When Mg4Au3Zn (P4/mmm) is calculated with r2SCAN meta-GGA, the CIE L* is 95, the CIELAB red-green coordinate a* is 0.00, the b* is 1 and the CIE 1976 a,b chroma is 1.
We ran r2SCAN meta-GGA on a (0 0 1) slab of keutschite (Cu₂AgAsS₄) (top layer a half-occupied layer of Cu, then 2 S) and found that its direction-averaged surface stress (tensile positive) is 0.0 N/m.
When a sulfur interstitial in Bi₂La₄S₉ (Pnma) (in the growth that favours it most) is calculated with r2SCAN+rVV10 with HSE06 band edges (remark: further charges may be stable), the ΔEf(q = 0) with the Fermi energy at the VBM is 1.50 eV, the ΔEf(q = -1) with the Fermi energy at the VBM is 3.73 eV and the ΔEf(q = -2) with the Fermi energy at the VBM is 4.88 eV.
When GaAlIn₂S₆ (P1) (on the lattice of In2AlGaSe6) is calculated with DFT (PBEsol), the average nearest-neighbor distance is 2.301 angstrom and the average distance from the S site to its first coordination shell is 2.413 angstrom.
We ran HSE06 hybrid DFT on Ga on Si's site next to a vacancy of Si in 4H-SiC (P63mc) (remark: Ga_Si–v_Si(-4) may not be converged; Ga_Si–v_Si can rearrange into a lower defect; v_Si can rearrange into a lower defect) and found that its complex binding energy (Ga_Si⁻¹ + v_Si⁻³ ⇌ (Ga_Si–v_Si)⁻⁴, isolated defects minus complex) is -1.15 eV.
When VAg₂LiS₄ (I4̄2m) is calculated with r2SCAN meta-GGA, the average volume of lithium atoms by Bader partitioning is 4.0 Å3, the average volume of silver atoms by Bader partitioning is 21.7 Å3, the average volume of vanadium atoms by Bader partitioning is 10.0 Å3 and the average volume of sulfur atoms by Bader partitioning is 29.1 Å3.
When GaCo₄Mn₃ (I4/mmm) is calculated with r2SCAN meta-GGA, the shear modulus μ is 115 GPa and the elastic modulus (E) is 290 GPa.
When Cs vacancy in Cs2Te3 (Cmc21) (site 4a at 0 0.08 0) is calculated with r2SCAN+rVV10 with HSE06 band edges, the ε(+1/0) − Ev is 0.22 eV, the Ec − ε(+1/0) is 0.95 eV, the ε(0/−1) − Ev is 0.41 eV and the Ec − ε(0/−1) is 0.75 eV.
We ran r2SCAN meta-GGA on Ir₈Sr₃Ge₇Si (P4mm) and found that its volumetric mass density is 10.53 g/cm^3, its energy relative to the most stable decomposition products is 75 meV atom⁻¹, its cohesive energy of the solid is 5.57 eV atom⁻¹ and its density of states at the Fermi level is 0.32 per eV per atom.
We ran r2SCAN meta-GGA on Ca2Mg3Ag4 (Cmce) and found that its Ag 4d electron count per atom (filled states) is 9.9 and its silver 4d band centre (filled states only, Fermi level at zero) is -5.18 eV.
When 4H-SiC with a GeZnO₃ overlayer is calculated with r2SCAN with hybrid band edges (remark: a learned potential made the glass; this method failed a lab check: barrier for electrons), the conduction band offset (barrier for electrons) is -0.879 eV.
When Tl₆Hg₂Sb (P6̄2m) is calculated with r2SCAN meta-GGA, the plasma energy is 3.92 eV, the √⟨v_F²⟩ is 8.07 ×10⁵ m/s, the resistivity–mean free path product (ρλ) is 27.1 ×10⁻¹⁶ Ω m², the ħω_p,min is 3.38 eV, the highest plasma frequency ωp in any direction is 4.82 eV and the ρλ product along the best axis is 18.4 ×10⁻¹⁶ Ω m².
When PbZrCaO₅ (P1̄) is calculated with EV93, the mean high-frequency relative permittivity is 4.944 and the static refractive index n(0) averaged over directions is 2.223.
We ran SCAN+rVV10 on SiN2 (Pa-3) (+2.4% biaxial strain in the (001) plane) and found that its effective mass of electrons is 0.60 m0.
When Pna21 ZnSiN2(010) on Fm-3m CaF2(110) is calculated with r2SCAN+rVV10, the work of interfacial separation is 1.25 J/m², the d_min (film–substrate) is 1.68 angstrom and the interfacial dipole energy is 2.88 eV.
We ran r2SCAN meta-GGA on In₈IrSr₂ (P4/mmm) and found that its unscreened Drude plasma frequency ħω_p is 4.52 eV, its smallest eigenvalue of the unscreened plasma frequency tensor is 3.40 eV, its lowest plasmon energy is 11.53 eV, its localized surface plasmon resonance quality factor −ε1/ε2 at 633 nm is 0.80, its solar absorptance at zero transmittance is 28 % and its daylight transmission at 10 nm thickness is 22 %.
We ran r2SCAN meta-GGA on GaNi₂Mg₃ (Fd3̄m) and found that its reflectivity (450 nm) is 55 %, its reflectivity (550 nm) is 69 %, its reflectivity (633 nm) is 69 % and its reflectivity (650 nm) is 69 %.
When CrMn2Ir (P4/mmm) is calculated with r2SCAN meta-GGA, the interband ε2 at 3 eV is 20 and the interband ε2 at 5 eV is 11.
We ran r2SCAN meta-GGA on RuIr3Si2 (Pmc21) and found that its average volume of ruthenium atoms by Bader partitioning is 14.3 Å3, its average volume of iridium atoms by Bader partitioning is 16.6 Å3 and its average volume of silicon atoms by Bader partitioning is 7.9 Å3.
When Cr₄ZnCuS₈ (F4̄3m) is calculated with r2SCAN meta-GGA, the μ_Cu is -0.20 Bohr magnetons and the μ_Cr is 2.73 Bohr magnetons.
In the lab, unstrained V2Mg2O7 (P-1) shows a static permittivity of 10.5 (polycrystal, microwave dielectric measurement). We ran DFT (PBEsol) on V₂Mg₂O₇ (C2/m) (-1.5% biaxial strain in the (100) plane) and found that its static εr is 79.
We ran rMS-RPBEl on Mo substituting for Ga in D03 Fe3Ga (Fm-3m) (1 in 8) (remark: doubtful) and found that its mean density of states in a window of roughly ±0.4 eV centred on EF is 0.819 states/eV per atom, its spin polarization around the Fermi energy is -44.82 %, its total spin magnetic moment of the cell is 56.45 Bohr magnetons and its largest on-site spin moment is 2.595 Bohr magnetons.
When melt-quenched amorphous aluminum hafnium silicon oxynitride (Hf/(Al+Hf+Si) = 0.28, Si/(Al+Hf+Si) = 0.12, N/(N+O) = 0.3) is calculated with r2SCAN+rVV10 (remark: a learned potential made the glass), the 300 K min. thermal conductivity (Cahill-Pohl) is 1.2 W m⁻¹ K⁻¹, the high-T Cahill-Watson-Pohl minimum thermal conductivity is 1.4 W m⁻¹ K⁻¹, the longitudinal elastic wave speed is 6.37 km s⁻¹ and the transverse sound speed cT is 3.45 km s⁻¹.
We ran HSE06 hybrid DFT on Ti₅CsTe₈ (C2/m) and found that its largest magnitude of the magnetisation integrated over one Ti-centred atomic sphere is 0.88 Bohr magnetons.